DFT results

* orthorhombic Cu2ZnGeS2Se2 [Fmm2]: GGA-PBEsol average volume per atom 19.7 Å3/atom
* monoclinic ordered NaTa0.5Nb0.5N2 [P2/m]: r²SCAN computed VBM–CBM gap 1.39 eV
* rhombohedral KZn4Sb3O12 [R3]: r²SCAN n (E ⊥ c) 1.928, refractive index for light polarized along the c axis 1.944
* tetragonal barium molybdate(VI): r²SCAN formation energy from the elements -2.76 eV per atom [measured: formation enthalpy -2.67 eV/atom (scheelite, tetragonal, powder, 298.15 K, solution calorimetry)]
* tetragonal pentacopper silicide [P4/mmm]: r²SCAN worst-axis ρ_0λ 12.0 ×10⁻¹⁶ Ω m²
* rhombohedral Ti3ON [R3c]: r²SCAN orbital-resolved DOS at E_F for Ti 3d (eV⁻¹ per Ti atom) 0.84, orbital-resolved DOS at E_F for O 2p (eV⁻¹ per O atom) 0.090, orbital-resolved DOS at E_F for N 2p (eV⁻¹ per N atom) 0.12
* HgZn2Se3 [Cc]: r²SCAN mass per unit volume 6.35 g/cm^3, energy relative to competing phases 11 meV per atom, cohesive energy per atom 2.48 eV per atom
* monoclinic ZrO2 [P21/c], Si on Zr's site next to Y on Zr's site: r²SCAN (−/0) CTL above the VBM 0.33 eV
* rhombohedral Sc4Ni3Au [R-3m]: r²SCAN C11 171 GPa, C12 90.6 GPa, C13 85.4 GPa, C33 163 GPa, C44 42.1 GPa, C14 -1.9 GPa
* Ba2MgMoO6 [Fm-3m], O vacancy: r2SCAN with HSE06 band edges (remark: further charges may be stable) unpaired electron number in the q = +2 state 0.00, unpaired electron number in the q = +1 state 1
* orthorhombic Zn2HfO4 [Pbcn]: r²SCAN mass per unit volume 7.38 g/cm^3, energy relative to competing phases 120 meV per atom, cohesive energy per atom 5.40 eV per atom
* Pnma TiB(101) on I4/mcm Cr5B3(112): r2SCAN+rVV10 work of separation W_sep 5.99 J m-2, shortest interatomic distance across the interface 2.10 Å, ΔΦ (TiB relative to Cr5B3) -0.79 eV
* monoclinic AgVTe4 [C2/m]: r2SCAN+rVV10 C11 71.2 GPa, C12 19.1 GPa, C13 26.6 GPa, C22 64.9 GPa, C23 21.5 GPa, C33 50.2 GPa
* Zr2VZn [P4/mmm]: r²SCAN mean Bader atomic volume of zirconium 17.6 Å3, mean Bader atomic volume of vanadium 20.1 Å3, mean Bader atomic volume of zinc 20.6 Å3
* tetragonal LaMgPd6 [P4/mmm]: r²SCAN ε′(633 nm) 3.7, ε_2 at 633 nm 17
* triclinic diantimony trisulfide [P-1], Sb on the S site, crystallographic site 2i, (x, y, z) = (0.28, 0.43, 0.61): r2SCAN+rVV10 with HSE06 band edges PL FWHM (300 K, hole capture, initial charge -1) 0.36 eV
* orthorhombic ordered Zr0.25Ti0.75N [Cmmm]: GGA-PBEsol formation energy from the elements -1.88 eV per atom
* orthorhombic yttrium orthocobaltite, Cl atom occupying an O lattice site, on the 8d position, fractional coordinates 0.2, 0.55, 0.69: r2SCAN with HSE06 band edges ZPL energy for hole capture by the 0 charge state 2.48 eV, relaxation energy for hole capture in charge state 0 0.25 eV, mean phonon energy E_ph for capture of a hole by the 0 charge state 60 meV, S (Huang–Rhys, lower bound) for h⁺ capture at q = 0 4.1, classical activation barrier to radiationless hole capture at a centre of charge 0 5.02 eV, peak emission energy E_em for hole capture at charge 0 (if radiative) 2.23 eV
* monoclinic ordered Sc0.25Ga0.75N [Cm], N monovacancy, 2a site at (0.06, 0, 0.71): DD-RSH-CAM (remark: further charges may be stable) full width at half maximum of the emission band at 300 K for electron capture at charge +2 0.55 eV
* tetragonal Pt5TlAs [P4/mmm]: r²SCAN average volume per atom 16.8 Å3/atom
* tetragonal ordered Mg2In0.5Ga0.5 [P4/mmm]: r²SCAN formation energy from the elements -0.09 eV per atom
* tetragonal Mg2YCo2 [I4/mmm]: PET-OMat-S (machine-learned potential) wavenumber of the lowest-lying optical phonon at the Brillouin zone centre (negative if imaginary) 113.5 1/cm
* hexagonal TaW2ReP4 [P-6m2]: r²SCAN phonon-limited basal-plane resistivity at 300 K 30.29 μΩ-cm, dimensionless electron–phonon coupling λ_el-ph 0.504, electron mean free path λ (300 K) 4.958 nm
* Ti2Pd2InGa [P-6m2]: r²SCAN V_zz(Ti) -4.10 ×10²¹ V/m², EFG asymmetry (Ti) 0.02, absolute value of eQV_zz/h at the titanium nucleus 24.5 MHz, highest Ti NQR frequency 5.25 MHz, V_zz(In) 14.4 ×10²¹ V/m², EFG asymmetry (In) 0.00